Task: estimate the r²SCAN+U result for MnTi2GeO6 (P-3).
Answer: density 4.15 g cm⁻³ and E_compound − E_competing phases 53 meV/atom

Q: What does r2SCAN meta-GGA give for trigonal Co2AlSi2 (No. 156)?
A: The density is 5.55 g cm⁻³, the E_compound − E_competing phases is -23 meV/atom, the E_coh is 4.96 eV/atom and the total density of states (TDOS) at EF is 0.27 per eV per atom.

Task: estimate the r2SCAN meta-GGA result for spinel Sc2CdSe4.
Answer: density 4.800 g cm⁻³, average nearest-neighbour interatomic distance 2.656 Å, unit-cell edge length a 11.28 Å and mean Cd-site bond distance (CN = 4) 2.633 Å
As measured, it has a = 11.208 Å (experimental value from ICSD).

Task: estimate the r²SCAN+rVV10 result for amorphous Al58Hf37Ti5 oxide (remark: a learned potential made the glass).
Answer: density 5.939 g cm⁻³, E 148.419 GPa, mean coordination of the cations 5.286, average bond distance 1.946 Å and energy of formation ΔEf -3.415 eV/atom

Task: estimate the OFR2 result for Ti33N40 (P4/m).
Answer: density 4.88 g cm⁻³ and total density of states (TDOS) at EF 0.28 per eV per atom

Q: What does HSE06 hybrid DFT give for tetragonal Ba2Au2STeF2 (No. 99)?
A: The density is 7.889 g cm⁻³, the average nearest-neighbour interatomic distance is 2.702 Å, the unit-cell edge length a is 4.402 Å and the mean Au-site bond distance (CN = 8) is 2.947 Å.

Task: estimate the r²SCAN+rVV10 result for hexagonal La6PtSb2 (No. 189).
Answer: density 7.51 g cm⁻³

Task: estimate the r2SCAN meta-GGA result for trigonal Ta2Os (No. 164).
Answer: density 18.59 g cm⁻³, average nearest-neighbour interatomic distance 2.756 Å, unit-cell edge length a 4.534 Å, c 5.541 Å and mean Ta-site bond distance (CN = 8) 2.775 Å